Francium has a first ionization energy of 4.07 eV.

The first ionization energy of neodymium is 5.53 eV.